[r2SCAN with hybrid band edges] Sc0.8Ti0.2O0.97N0.42/SiGe heterojunction (remark: a learned potential made the glass; this method failed its lab check): conduction band offset (Sc0.8Ti0.2O0.97N0.42 relative to SiGe) = 1.303 eV, valence band offset (barrier for holes) = 1.661 eV
[r2SCAN with spin–orbit coupling] tetragonal Mn2RhIr9 (space group #123): MAE density = -10.5 MJ/m³, magnetic anisotropy ΔE = -5.5 meV per magnetic atom
[r²SCAN] perovskite SrVO3, (100)-oriented surface (remark: on the VO2 side of (100), N next to V, H to O): activation barrier E_a for NH3(ads) dissociation calculated with the r2SCAN functional = 0.75 eV, r2SCAN transition-state energy for NH3 dissociation = -0.343 eV, NH3 dissociated-state energy with the fragments next to each other (r2SCAN meta-GGA) = -0.44 eV
[r²SCAN] monoclinic Zr5V (space group #12): ρ = 6.530 g/cm³, average nearest-neighbour interatomic distance = 2.870 Å, lattice parameter a = 11.02 Å, b = 3.439 Å, lattice parameter c = 7.223 Å, conventional unit cell angle β = 109.6 °
[r²SCAN] perovskite-type HoRh3B: mean atomic volume = 14.4 Å³ per atom [lab value: volume 14.30 Å³/atom (diffraction)]
[r²SCAN] hexagonal LaRh6Ge4 (space group #187): plasma frequency along the a axis = 2.9 eV, Drude plasma energy ħω_p in the c direction = 3.6 eV
[OFR2] Heusler Ni2HfAl (space group Fm-3m): ΔH_f = -0.63 eV/atom [lab value: formation enthalpy -232.8 kJ/mol (high-temperature direct synthesis calorimetry)]
[r²SCAN] orthorhombic NiPt (space group #51): elastic constant C11 = 373 GPa, elastic constant C12 = 165 GPa, elastic constant C13 = 121 GPa, elastic constant C22 = 355 GPa, elastic constant C23 = 175 GPa, elastic constant C33 = 337 GPa
[GGA-PBE] TaCl3 (space group C2/m): mean atomic volume = 27.5 Å³ per atom [lab value: TaCl3 (Fd-3m): volume 41.17 Å³/atom (diffraction)]
[HSE] zinc-blende InP (space group F-43m), vacancy of In next to a vacancy of P: transition level ε(+1/0) measured from the VBM = 0.29 eV, transition level ε(+1/0) measured down from the CBM = 1.06 eV, transition level ε(0/-2) measured from the VBM = 0.97 eV, transition level ε(0/-2) measured down from the CBM = 0.38 eV
[r2SCAN with HSE06 band edges] LaAs2 (space group Cc), C on As's site, site 4a at 0.2 0.38 0.1, in the growth that favours it most: formation energy for E_F in the middle of the band gap = 3.80 eV
[r2SCAN+U] monoclinic Co2InAlO6 (space group #14): ΔH_f = -1.90 eV/atom
[GGA-PBEsol] monoclinic Cd2Hf3O8 (space group #12): computed lowest direct band-gap energy E_dir = 3.248 eV
[GGA-PBEsol] orthorhombic V6Pd2CuAu (space group #38), -3% strain along [001], no Poisson relaxation (remark: without LO-TO splitting): highest phonon wavenumber at q = 0 (without LO–TO splitting) = 330 cm⁻¹
[rVV10] triclinic Nb2AgF12 (space group #2): bulk modulus B_0 = 18 GPa
[r²SCAN] La4IrAu2 (space group C2/m): average Bader volume of La = 28.9 Å3, average Bader volume of Ir = 35.3 Å3, average Bader volume of Au = 31.6 Å3
[r²SCAN] hexagonal titanium trialuminide (space group #194): intrinsic resistivity at 300 K = 23.0 μΩ cm [lab value: TiAl3 (phase not stated): resistivity 16.5 μΩ cm (fused sample)]
[BLYP] TaB (space group Cmcm), Nb substituting for Ta, 1 in 14: average DOS within approximately ±0.4 eV of the Fermi level = 0.217 states/eV per atom
[r²SCAN] K3AgNp2O9 (space group P-3m1): hole eff. mass (ab plane) = 6.2 mₑ, hole effective mass along the c axis = 3.3 mₑ
[r²SCAN] Sc3P2Se (space group P63/mmc): lightness (L*) = 62, CIELAB a* = 2, CIELAB b* (+ yellow, − blue) = -4, chroma C* = 5
[r²SCAN] orthorhombic Ba2MgAg (space group #63): ΔH_f = -0.13 eV/atom
[r²SCAN] orthorhombic LaPd4Ge (space group #65): n(La 5d) per atom summed over filled states = 1.9, band center ε_5d − E_F of occupied La states = -3.07 eV, n(La 4f) per atom summed over filled states = 0.2, band center ε_4f − E_F of occupied La states = -2.42 eV, n(Pd 4d) per atom summed over filled states = 9.3, band center ε_4d − E_F of occupied Pd states = -3.21 eV
[r2SCAN+rVV10 shifted to the HSE06 gap] orthorhombic NpSCl (space group #59): refractive index for 589 nm light polarised parallel to the a-axis = 2.40, refractive index along the b axis at 589 nm = 2.38, refractive index n_c at 589 nm = 2.28
[r²SCAN] RhCuZn3 (space group Cmcm): ρλ along the worst axis = 14.7 ×10⁻¹⁶ Ω m²
[GGA-PBEsol] Ac3Cu4Si4 (space group Immm): mean atomic volume = 20.1 Å³ per atom
[r²SCAN] monoclinic La8PdAg2 (space group #12): bulk modulus B_0 = 38 GPa
[r2SCAN+rVV10 with HSE06 band edges] SnHPO4 (space group P21/c), C on O's site, site 4e at 0.49 0.08 0.77 (remark: further charges may be stable): transition level ε(+2/+1) measured from the VBM = 0.45 eV, transition level ε(+2/+1) measured down from the CBM = 4.01 eV, transition level ε(+1/0) measured from the VBM = 0.56 eV, transition level ε(+1/0) measured down from the CBM = 3.89 eV, transition level ε(0/-1) measured from the VBM = 1.81 eV, transition level ε(0/-1) measured down from the CBM = 2.64 eV
[r2SCAN+rVV10 with HSE06 band edges] film of AlSb(100) on CdSnAs2(100), coincidence cell 3 (remark: not checked against measurements): E_v(AlSb) - E_v(CdSnAs2) = 0.07 eV, E_c(AlSb) - E_c(CdSnAs2) = 1.44 eV
[LDA] trigonal MgCd2S3 (space group #164): mean atomic volume = 18.3 Å³ per atom
[r2SCAN+U] 6H-Ba3FeRu2O9 (remark: metallic, and in good metals electrons carry most of the heat): bulk-to-shear modulus ratio = 1.95, longitudinal speed of sound = 5.73 km/s, sound velocity v_T (shear mode) = 3.16 km/s, average sound speed v_avg = 3.53 km/s, Debye temperature T_D = 441 K, minimal lattice thermal conductivity (k_min) = 1.2 W/m-K
[r²SCAN] Si21Ge17Te62 glass (remark: a learned potential made the glass): static relative permittivity ε_r = 17.326
[r2SCAN+rVV10] cubic Hg3Ge23 (space group #223): net magnetic moment μ = 0.00 Bohr magnetons per atom